Computed values

- Cu1 Na1 Te1 [Pnma]: HSEsol computed least direct gap 1.60 eV, density 5.53 g/cm³, energy above competing phases 12 meV/atom
- U3Si2C [P4/mbm]: r2SCAN meta-GGA energy of formation -0.35 eV per atom
- Rb2LuInF6 [R-3]: r²SCAN+rVV10 energy of formation -3.29 eV per atom
- Lu3GaO6 [Cmc21], gap: HSE06, wavelength: 589, thickness: 500: r²SCAN with independent particles and HSE06's gap, where absorption reaches 1 per μm (remark: by direct transitions alone, 0.26 eV above the indirect gap) photon energy at which absorption reaches 1 per μm 5.39 eV
- cubic SrTiO₃ [Pm3̄m]: PBE+U volume 12.4 Å³ per atom [observed: volume = 11.91 Å³/atom (diffraction)]
- zinc-blende AlP [F-43m], +3% biaxial strain in the (001) plane, other dimensions held: LDA (VWN) (remark: doubtful: the result may have an error that comes from the set-up or the analysis) mean electron mass 0.36 electron masses
- ZnB2N2 [R-3m]: r²SCAN+rVV10 computed band gap 0.00 eV
- K2Si2O5 [Aea2]: r2SCAN meta-GGA net moment 0.00 μB per atom
- Cs1 Hf1 O3 Rb1 [Cmcm]: HSE06 hybrid DFT computed least direct gap 4.96 eV
- Ba2 Cu11 Mg4 [P3̄m1]: GGA-PBEsol lowest optical vibration at Γ 28 cm⁻¹, highest vibration at Γ, without the longitudinal shift 315 cm⁻¹, frequency of Ba in step with its own copies 61 cm⁻¹
- HfSeTe [P3m1], sheet, 3 layers: PBE+D3(BJ) cleavage energy 0.48 J/m²
- As1 Be2 I1 [C2/m]: r²SCAN+rVV10 density 4.06 g/cm³, cohesive energy 3.35 eV/atom
- P2 Pb2 Se6 [R3̄]: r²SCAN+rVV10 density 5.68 g/cm³, energy above competing phases 44 meV/atom, cohesive energy 3.32 eV/atom [observed: P2 Pb2 Se6 (monoclinic, P21/c): density = 6.13 g/cm³ (X-ray)]
- Co1 Cs1 O2 [Cmcm]: r²SCAN+rVV10 density 4.33 g/cm³, energy above competing phases 39 meV/atom, cohesive energy 4.32 eV/atom
- B2 Co5 Gd2 [R3̄m]: r2SCAN meta-GGA energy of formation -0.26 eV per atom
- calcite-type FeBO₃ [R3̄c]: a learned potential, quasi-harmonic to first order, on a structure that the potential relaxed and DFT didn't mean linear thermal expansion at 300 K by a learned potential 5.5 10⁻⁶/K, mean linear thermal expansion from 300 to 1000 K by a learned potential 7.0 10⁻⁶/K, mean Grüneisen parameter at 300 K by a learned potential 1.09, thermal pressure coefficient at 300 K by a learned potential 3.13 MPa/K, thermal expansion along a at 300 K by a learned potential 2.8 10⁻⁶/K, thermal expansion along b at 300 K by a learned potential 2.8 10⁻⁶/K [observed: linear thermal expansion coefficient = 8 10⁻⁶/K (powder, 295 to 903 K, high-temperature X-ray diffraction)]
- Nd2 O2 Te1 [I4/mmm]: r²SCAN+rVV10 (remark: 4f moments left out) net moment 0.00 μB per atom
- K1 P2 Rh2 [I4/mmm]: PET-OMAD-S (machine-learned potential) elastic constant C44 23.78 GPa, Poisson's ratio (Hill average) 0.226, longitudinal speed of sound in a polycrystal 4.452 km/s, transverse speed of sound in a polycrystal 2.650 km/s, elastic Debye temperature 325.0 K
- hexagonal K₃Sb: GGA-PBEsol mean electron mass 0.11 electron masses
- RbLuF4 [Cmcm]: r2SCAN meta-GGA density 4.65 g/cm³, cohesive energy 5.34 eV/atom
- YBiI6 [P-31m]: r2SCAN meta-GGA volume 48.1 Å³ per atom
- Al2 As1 Ga1 Sb2 [Cm]: GGA-PBEsol lattice constant a 14.05 Å, lattice constant b 4.236 Å, lattice constant c 5.986 Å, density 4.556 g/cm³, mean distance to the nearest neighbour 2.530 Å, β of the conventional cell 115.2 °
- P1 S3 Sn1 [Pc], neutral S-on-P antisite (site 2 of 2), 40-atom cell, chemical potentials of the pure elements: DFT-LDA (remark: doubtful: it includes the strain energy of another functional's geometry) defect formation energy 2.45 eV
- Mg3 N3 Zr2 [I4/mmm]: PET-MAD, harmonic (on a structure that the potential relaxed and DFT didn't) lowest optical phonon at Γ (negative if imaginary) by a learned potential 120 cm⁻¹, highest phonon at Γ without the LO shift by a learned potential 582 cm⁻¹, lowest phonon among the waves that double the cell (negative if imaginary) by a learned potential 54 cm⁻¹, most imaginary phonon (negative, or 0 if there is none) by a learned potential 0 cm⁻¹, top of the phonon spectrum by a learned potential 623 cm⁻¹, mean phonon frequency by a learned potential 310 cm⁻¹
- KAgC2 [P4/mmm]: r²SCAN+rVV10 bulk modulus 35 GPa
- C1 Hf1 W1 [P3m1]: r2SCAN meta-GGA elastic constant C13 137.3 GPa, elastic constant C33 493.5 GPa, elastic constant C44 124.8 GPa, Drude plasma energy (mean over directions) 1.501 eV, Drude plasma energy (in the basal plane) 1.491 eV, Drude plasma energy (along c) 1.522 eV
- Fe1 La3 Sb6 [C2]: r2SCAN meta-GGA volume 29.6 Å³ per atom
- Bi1 I1 Te1 [P6₃mc]: HSE06 hybrid DFT computed least direct gap 1.76 eV [observed: Bi1 I1 Te1 (P-3m1): band gap = 0.38 eV]
- As1 Li3 [Fm3̄m]: r²SCANh computed band gap 2.08 eV
- Au1 Br1 Cl2 Rb1 [C2/m]: HSE06 hybrid DFT computed band gap 1.13 eV
- vacancy-ordered double perovskite Rb2TiCl6 [Fm-3m]: TPSS (remark: doubtful) hole mass (harmonic mean over directions) 1.637 m_e
- Co1 K2 O4 Ti1 [C2/m]: r²SCAN+U largest atomic moment 2.59 μB, magnetisation 0.00 T, lead of parallel spins over the best other order -1.5 meV per magnetic atom